DFT results

- CaLaZnNbO6 [P1, no. 1]: SevenNet-0 (machine-learned potential) lowest optical phonon at the zone centre (negative if imaginary) 30.66 cm⁻¹
- CdZn2In2O6 [R3m, no. 160]: PBEsol lowest optical phonon at the zone centre (negative if imaginary) 41.51 cm⁻¹
- BaTiF6 [Fm-3m, no. 225]: vdW-DF-cx lowest optical phonon at the zone centre (negative if imaginary) -46.93 cm⁻¹
- Li5Pd [P-62m, no. 189], using the Mg5Pd cell parameters: PBEsol lowest optical phonon at the zone centre (negative if imaginary) 75.06 cm⁻¹
- RhAlBr6 [C2], on the lattice of RhAlCl6: rVV10 lowest optical phonon at the zone centre (negative if imaginary) 81.73 cm⁻¹
- BaPtGa [P-6m2, no. 187]: PET-MAD-S 1.6 (machine-learned potential) lowest optical phonon at the zone centre (negative if imaginary) 74.72 cm⁻¹
- D023 Pd3In, (100)-plane biaxial strain: +2%, cell clamped out of plane: PET-MAD-S 1.6 (machine-learned potential) lowest optical phonon at the zone centre (negative if imaginary) 79.43 cm⁻¹
- CsZnSb [P-6m2]: PET-MAD-S 1.6 (machine-learned potential) lowest optical phonon at the zone centre (negative if imaginary) 56.80 cm⁻¹
- CdY2Ag [P4/mmm, no. 123]: PET-OMat-S (machine-learned potential) lowest optical phonon at the zone centre (negative if imaginary) 79.41 cm⁻¹
- ordered In0.8Ga0.2N [Imm2, no. 44]: r2SCAN lowest optical phonon at the zone centre (negative if imaginary) 77.91 cm⁻¹, mean lattice thermal conductivity at 300 K 55.32 W/(m K), mean lattice thermal conductivity at 300 K with a single isotope of each element 56.24 W/(m K); vs observed: In0.8Ga0.2N (alloy, P63mc): thermal conductivity = 5.3 W/(m K) (film, 723 nm, 295 K, time-domain thermoreflectance)
- KGaO2 [Pna21]: r2SCAN lowest optical phonon at the zone centre (negative if imaginary) 62.81 cm⁻¹
- TiAg [Pmma, no. 51], (010)-plane biaxial strain: +2.4%, cell clamped out of plane: EAM (force field) lowest optical phonon at the zone centre (negative if imaginary) 53.77 cm⁻¹
- Mn4Al3Si [P4/mmm]: PBEsol lowest optical phonon at the zone centre (negative if imaginary) 126.5 cm⁻¹
- MgAu2ZnGa [P3m1, no. 156]: PET-MAD-S 1.6 (machine-learned potential) lowest optical phonon at the zone centre (negative if imaginary) 56.27 cm⁻¹
- ordered MgSe0.2Te0.8 [I-4m2, no. 119]: PBEsol+D3(BJ) lowest optical phonon at the zone centre (negative if imaginary) 31.42 cm⁻¹
- CsIrS2 [R3m, no. 160]: PBEsol lowest optical phonon at the zone centre (negative if imaginary) 67.58 cm⁻¹, mean electronic relative permittivity 9.535, long-wavelength refractive index (mean over directions) 3.088